Computed values

formula	symmetry	system	theory	result	experimental value
Ca2RhCuGa	Imm2	at 2 GPa	PBEsol+DMFT	Sommerfeld parameter γ 5.375 mJ/(mol K²)	-
Ag2ZnGeS4	Pmn21	-	r²SCAN	entropy of lattice vibrations at 50 K 48.8 J/(mol K); entropy of lattice vibrations at 100 K 110.4 J/(mol K); entropy of lattice vibrations at 200 K 208.8 J/(mol K); entropy of lattice vibrations at 298 K 278.4 J/(mol K); entropy of lattice vibrations at 600 K 411.2 J/(mol K); entropy of lattice vibrations at 1000 K 511.2 J/(mol K)	Ag2ZnGeS4 (phase not stated): standard entropy = 336.3 J/(mol K) (298 K)
CoNiZnGe (110)	F4̄3m	8.1 Å thick	PBEsol+DMFT	Sommerfeld parameter γ 8.956 mJ/(mol K²)	-
MgIr2O6	P42/mnm	-	r²SCAN	ΔE_hull 0.0 meV per atom; atomization energy per atom 5.02 eV per atom; electronic DOS g(EF) 0.22 per eV per atom; Sommerfeld parameter γ from the bare DOS at EF 4.68 mJ/(mol K²); theoretical density 8.84 g/cm^3; ΔEf with SOC -1.378 eV per atom	-
LaPt₄Bi	F4̄3m	-	r²SCAN	ΔE_hull 94 meV per atom; atomization energy per atom 5.52 eV per atom; electronic DOS g(EF) 0.39 per eV per atom; Sommerfeld parameter γ from the bare DOS at EF 5.58 mJ/(mol K²); theoretical density 15.96 g/cm^3; ΔEf with SOC -0.643 eV per atom	-
Cu2NiSiO5	C2/m	-	r²SCAN+U	entropy of lattice vibrations at 50 K 9.0 J/(mol K); entropy of lattice vibrations at 100 K 37.8 J/(mol K); entropy of lattice vibrations at 200 K 103.5 J/(mol K); entropy of lattice vibrations at 298 K 162.0 J/(mol K); entropy of lattice vibrations at 600 K 291.6 J/(mol K); entropy of lattice vibrations at 1000 K 398.7 J/(mol K)	-
MnCu₃	Pm3̄m	-	r²SCAN	entropy of lattice vibrations at 50 K 10.0 J/(mol K); entropy of lattice vibrations at 100 K 40.8 J/(mol K); entropy of lattice vibrations at 200 K 94.8 J/(mol K); entropy of lattice vibrations at 298 K 131.2 J/(mol K); entropy of lattice vibrations at 600 K 198.8 J/(mol K); entropy of lattice vibrations at 1000 K 249.2 J/(mol K)	-
marcasite-type NiSe₂	-	-	PBEsol+DMFT	Sommerfeld parameter γ 5.196 mJ/(mol K²)	NiSe2 (Pa-3): Sommerfeld coefficient = 8.49 mJ/(mol K²) (by heat capacity)
NiZn₃	I4/mmm	-	PBEsol+DMFT	Sommerfeld parameter γ 2.792 mJ/(mol K²)	-
ZrFeRu2C	P4/mmm	-	r²SCAN	ΔE_hull 127 meV per atom; atomization energy per atom 6.39 eV per atom; electronic DOS g(EF) 0.24 per eV per atom; Sommerfeld parameter γ from the bare DOS at EF 2.85 mJ/(mol K²); theoretical density 9.21 g/cm^3	-
CaGa₅	Immm	-	r²SCAN	ΔE_hull 95 meV per atom; atomization energy per atom 2.97 eV per atom; electronic DOS g(EF) 0.29 per eV per atom; Sommerfeld parameter γ from the bare DOS at EF 4.14 mJ/(mol K²); theoretical density 5.43 g/cm^3	-
PtPdCo2	Cmmm	-	PBEsol+DMFT	Sommerfeld parameter γ 126.48 mJ/(mol K²)	-
Mg₂CdZn₂Te₅	I4̄m2	-	r²SCAN+rVV10, harmonic, at constant volume	r²SCAN-calculated harmonic lattice heat capacity Cv at 298 K 238 J/(mol K)	-
V₂Pd₂GeSi	Pmc2₁	-	PBEsol+DMFT	Sommerfeld parameter γ 34.410 mJ/(mol K²)	-
Mn₅Ge₃	P6₃/mcm	-	r²SCAN	specific heat c at T = 300 K 0.395 kJ/(kg K); molar electronic heat capacity Ce 2.4 J/(mol K)	-
Ti₅NbSn₂	P4̄m2	-	r²SCAN	ΔE_hull 29 meV per atom; atomization energy per atom 4.87 eV per atom; electronic DOS g(EF) 0.92 per eV per atom; Sommerfeld parameter γ from the bare DOS at EF 17.44 mJ/(mol K²); theoretical density 6.48 g/cm^3; ΔEf with SOC -0.323 eV per atom	-
CrO₂	Pbcn	-	r²SCAN+U, harmonic, at constant volume	phonon heat capacity at 298 K in the harmonic approximation (r2SCAN+U) 54.0 J/(mol K)	-
Hf₂Fe₅B₄	Fmmm	-	r²SCAN	ΔE_hull 254 meV per atom; atomization energy per atom 5.86 eV per atom; electronic DOS g(EF) 0.48 per eV per atom; Sommerfeld parameter γ from the bare DOS at EF 12.5 mJ/(mol K²); theoretical density 9.61 g/cm^3; ΔEf with SOC -0.330 eV per atom	-
Ti₂Pd₂Sn	R3̄m	-	PBEsol+DMFT	Sommerfeld parameter γ 22.400 mJ/(mol K²)	-
Zn₂GaAl₄	R3̄m	-	r²SCAN	ΔE_hull 50 meV per atom; atomization energy per atom 2.83 eV per atom; electronic DOS g(EF) 0.32 per eV per atom; Sommerfeld parameter γ from the bare DOS at EF 5.32 mJ/(mol K²); theoretical density 4.66 g/cm^3	-
Sr₂FeCrAsO₃	P4/nmm	-	r²SCAN	entropy of lattice vibrations at 50 K 13.6 J/(mol K); entropy of lattice vibrations at 100 K 56.0 J/(mol K); entropy of lattice vibrations at 200 K 139.2 J/(mol K); entropy of lattice vibrations at 298 K 203.2 J/(mol K); entropy of lattice vibrations at 600 K 331.2 J/(mol K); entropy of lattice vibrations at 1000 K 430.4 J/(mol K)	-
Ba₂Pd₆AsP	R3̄m	-	r²SCAN	ΔE_hull 28 meV per atom; atomization energy per atom 4.27 eV per atom; electronic DOS g(EF) 0.50 per eV per atom; Sommerfeld parameter γ from the bare DOS at EF 11.8 mJ/(mol K²); theoretical density 8.06 g/cm^3	-
MoSn3S8	P3m1	-	PBEsol+DMFT	Sommerfeld parameter γ 10.80 mJ/(mol K²)	-
Ru₂CoSn	F4̄3m	-	PBEsol+DMFT	Sommerfeld parameter γ 112.00 mJ/(mol K²)	-